formula & space group & case & method & remark & mean atomic volume [Å³ per atom] & lab value \\
\hline
ordered Ga$_{0.5}$Al$_{0.5}$Sb & No. 8 & - & AM05 & doubtful: it relaxed to a cell whose proportions differ from the given one's by over 8% & 22.9 & - \\
6H-zinc sulfide & - & - & PET-OMAD-S (machine-learned potential) & - & 19.2 & ZnS (8-layer polytype, P63mc): volume = 19.71 Å³/atom (diffraction) \\
Sn$_2$InAg$_9$ & No. 187 & biaxially strained by +3% in the (0001) plane & PET-OMat-S (machine-learned potential) & - & 20.4 & - \\
CuAu$_2$SbSe$_4$ & No. 121 & 1.5 GPa & r2SCAN & - & 24.9 & - \\